Simulation summary

compound	symmetry	case	method	remark	calculated band gap [eV]	measured
Zn3Rh2TiO8	C2/m	-	r2SCAN meta-GGA	-	1.4	-
HgLiNa₂Cl₅	Cmc2₁, No. 36	-	r2SCAN+rVV10	-	2.7	-
beta-NiB₄O₇	-	-	HSE06 hybrid DFT	-	5.0	-
InAu₈Sb₂	P1̄, No. 2	-	r2SCAN meta-GGA	-	0.0	-
bromellite (beryllia)	-	+4.5% shear strain between [1-100] and [11-20]	PBEsol+D3(BJ)	-	7.6	unstrained BeO (P63mc): band gap = 10.6 eV
CdAg₂SiTe₄	I4̄, No. 82	-	r2SCAN+rVV10	-	1.0	-
MnHgBr₅	P1̄, No. 2	-	HSE06 hybrid DFT	-	1.1	-
Hf₄ZnN₃	P6₃/mmc, No. 194	-	HSE06 hybrid DFT	-	0.0	-
Ga5As4Sb	Imm2	-	MN15	-	2.2	-
Pt₂Sn₂S₆TeSe	P1, No. 1	-	HSE06+D3(BJ)	-	0.9	-
CuTbPbSe₃	Pnma, No. 62	-	HSE06 hybrid DFT	4f levels left out	2.1	-
SiSb₄Te₇	P3̄m1, No. 164	+1.2% biaxial strain in the (0001) plane	HSE06 hybrid DFT	-	0.4	-
Ba2FeTaO6	Fm-3m	-	HSE06 hybrid DFT	-	3.4	-
HgCdS₂	R3̄m, No. 166	-	HSE06 hybrid DFT	-	1.5	-
tetragonal double perovskite barium yttrium tantalate	-	-	HSE06 hybrid DFT	-	5.1	Ba2YTaO6 (Fm-3m): band gap = 4.6 eV (powder, diffuse reflectance)
TlNiC₂O₆	R3̄, No. 148	-	HSE06 hybrid DFT	-	0.9	-
AgYSe₂	C2/m, No. 12	+3% biaxial strain in the (100) plane	TPSSh	-	2.5	-
SnCuAg	P6̄m2, No. 187	on the lattice of AgCuGa	r2SCAN-L	-	0.0	-
Ga₂TeS	R3m, No. 160	-	evGW0@r2SCAN	-	1.7	-
Ca3Mn2Si3O12	I41/a	-	HSE06 hybrid DFT	-	3.0	-
Hf₂Zr₂HgC₃Bi₂	P3̄m1, No. 164	-	r2SCAN meta-GGA	-	0.0	-
Na2NbReO6	P21/c	-	HSE06 hybrid DFT	-	0.3	-
RbAuCl4	C2/c	on the r2SCAN+rVV10 structure	evGW0	-	4.7	optical gap = 2.37 eV (layered ABX4 type, monoclinic, powder absorption spectroscopy)
BeCu₂GeS₄	I4̄, No. 82	-	HSE06 hybrid DFT	-	2.4	-